DFT results

compound; symmetry; case; experimental value; theory; volume [A^3/atom]
ThNb2C3; Immm; -; -; DFT (PBEsol); 13.7
orthorhombic Ho3ReO7; C222_1; -; -; r2SCAN meta-GGA; 12.9
orthorhombic Ba3Al4; Immm; -; -; r2SCAN meta-GGA; 35.6
Pb7S5Se2; R-3m; -; -; PET-OMAD-S (machine-learned potential); 26.5
orthorhombic BaSrFe2Co2P4; C222; m/n superlattice, m = 1, n = 1; -; HSE03; 16.7
orthorhombic Ba4In6O13; Iba2; -; volume 15.51 Å³/atom (diffraction); HSE06 hybrid DFT; 15.7
tetragonal Cu2InGaSe4; I-4; -; -; r2SCAN+D3(BJ)-ATM; 22.9
ZrV2O5; Cmcm; -; -; HSE06 hybrid DFT; 12.3
Li4BaP2; R-3m; -; -; DFT (PBEsol); 18.7
A15 Mo3Ga; Pm-3n; -; volume 15.06 Å³/atom (40 K, diffraction); revPBE+D3; 14.6
orthorhombic Ga3P2As; Imm2; -; -; PET-OMAD-S (machine-learned potential); 20.9
orthorhombic Zr2Si2CGe3; Cmm2; -; -; DFT (PBEsol); 18.3
hexagonal Bi2Ge3O9; P6_3/m; +0.5% biaxial strain parallel to (0001); unstrained Bi2Ge3O9 (P63/m): volume 14.86 Å³/atom (diffraction); DFT (PBEsol); 14.9
perovskite GdVO3; -; -; -; r2SCAN+U; 11.5
hexagonal VRhGa; P-62m; -; -; r2SCAN meta-GGA; 13.9
TiNb4Mn5; P4/mmm; -; -; r2SCAN meta-GGA; 14.0
monoclinic BiPdScSe3; P2_1/m; -; -; r2SCAN+rVV10; 22.8
BaCuGe2; Cmcm; -; -; r2SCAN meta-GGA; 22.7
Au2CdGeSe3Te; Cm; -; -; MACE-MPA-0 (machine-learned potential); 28.4
NaCaCeF6; P3; -; -; r2SCAN+U; 13.1
orthorhombic Hf3AgAu2Zn6; Immm; -; -; DFT (PBEsol); 16.0
rhombohedral Cd2Zn5Te7; R3m; -; -; bond-order (force field); 29.1
CrPdAl2; P4/mmm; -; -; r2SCAN meta-GGA; 14.3
Ca2Co2Ge2C; C2/m; -; -; r2SCAN meta-GGA; 16.6
monoclinic YHfF7; P2_1; -; -; r2SCAN meta-GGA; 15.3
monoclinic BiVO2(SeO3)2; P2_1/c; -; volume 13.71 Å³/atom (293 K, diffraction); DFT-LDA; 13.0
Hf3GaN; Cmcm; -; -; r2SCAN meta-GGA; 16.3
Tb4GaSbS9; Aea2; -; volume 21.94 Å³/atom (293 K, diffraction); DFT (PBEsol); 21.2
wurtzite InSb; P63mc; -1.5% biaxial strain in the (0001) plane; unstrained InSb (F-43m): volume 33.98 Å³/atom (diffraction); DFT (PBEsol); 33.9
V2Pd3Zn; P4/mmm; -; -; DFT (PBEsol); 13.7
orthorhombic BiScO4; Cmmm; -; -; r2SCAN meta-GGA; 12.9
Fr2BaCl4; I4/mmm; -; -; DFT (PBEsol); 43.4